{"formula": "wurtzite CdSe", "sg": "P63mc", "xc": "r²SCAN+rVV10", "band gap pressure coefficient [meV/GPa]": 43.1, "calculated bandgap volume deformation potential αV [eV]": -2.33, "calculated rate of change of the minimum vertical gap with the natural logarithm of volume [eV]": -2.33, "bulk modulus −V(∂P/∂V) [GPa]": 53.9, "expt.": "pressure slope of the gap 50 meV/GPa, bulk modulus 53 GPa"}
{"formula": "KCoUSe3 (potassium cobalt uranium selenide)", "sg": "Cmcm", "case": "evaluated at temperature T = 300 K", "xc": "r²SCAN+rVV10", "median free path of the heat carriers [nm]": 19, "median group velocity of heat-carrying phonons [km/s]": 1.6, "median phonon scattering time for heat-carrying modes [ps]": 11}
{"formula": "ZnTe (zinc telluride)", "sg": "P6_3mc", "xc": "r²SCAN shifted to the HSE06 gap + SOC", "static refractive index n(0)": 2.72, "electronic contribution to the dielectric constant": 7.42, "refractive index at 589 nm": 3.04, "birefringence Δn at long wavelengths": 0.005, "Δn at 589 nm": 0.004, "direct absorption edge (α = 1 μm⁻¹) [eV]": 2.16, "expt.": "ZnTe (F-43m): refractive index 2.719 (at 2000 nm, 293 K, recommended fit to published measurements), electronic permittivity 7.3 (optical dielectric constant)"}
{"formula": "SrMg2Ti2O7 (strontium magnesium titanium oxide)", "sg": "Imm2", "case": "-1% [100] uniaxial strain", "xc": "r2SCAN", "E_strain [meV atom⁻¹]": 0.842, "σ (uniaxial, tension positive) [GPa]": -2.423}
{"formula": "hcp Fe", "sg": "P63/mmc", "case": "-1.5% biaxial strain in the (11-20) plane", "xc": "EAM (force field)", "lowest Γ-point phonon frequency excluding acoustic modes (imaginary reported as negative) [cm⁻¹]": 110.8}
{"formula": "Sn3SbF9", "sg": "Pbcm", "xc": "r2SCAN", "E_f [eV atom⁻¹]": -2.4}
{"formula": "AgCoO2", "sg": "P63/mmc", "xc": "r²SCAN+U", "C11 [GPa]": 320, "C12 [GPa]": 98.2, "C13 [GPa]": 104, "C33 [GPa]": 464, "C44 [GPa]": 18.2}
{"formula": "Sr3MgO", "sg": "Pm-3m", "xc": "r2SCAN", "remark": "the crystal is unstable", "energy released on reaction with solid magnesium [eV per Mg atom]": 0.28}
{"formula": "ZrPb2CGe2", "sg": "I-4m2", "xc": "r2SCAN", "calculated energy gap [eV]": 0.0}
{"formula": "Al-Zr compound AlZr3", "sg": "P-6m2", "xc": "PBEsol", "density of states N(E) averaged over approximately EF ± 0.2 eV [states/eV per atom]": 1.162, "average electron speed at the Fermi level [10⁵ m/s]": 2.807, "Drude plasma energy ħω_p averaged over directions [eV]": 3.982, "basal-plane Drude plasma energy ħω_p [eV]": 4.082, "ωp ∥ c [eV]": 3.773, "direction-averaged resistivity scaling figure of merit (ρ0λ) [10⁻¹⁶ Ω m²]": 11.97}
{"formula": "SrPd6As4 (strontium palladium arsenide)", "sg": "P-6m2", "xc": "r2SCAN", "volume [Å³/atom]": 17}
{"formula": "CaPdGe", "sg": "P-62m", "xc": "r2SCAN", "number of electrons in occupied 4d states per Pd atom": 9.5, "palladium 4d band centre (filled states only, Fermi level at zero) [eV]": -3.46, "number of electrons in occupied 4s states per Ge atom": 1.6, "germanium 4s band centre (filled states only, Fermi level at zero) [eV]": -8.43, "number of electrons in occupied 4p states per Ge atom": 3.2, "germanium 4p band centre (filled states only, Fermi level at zero) [eV]": -2.78}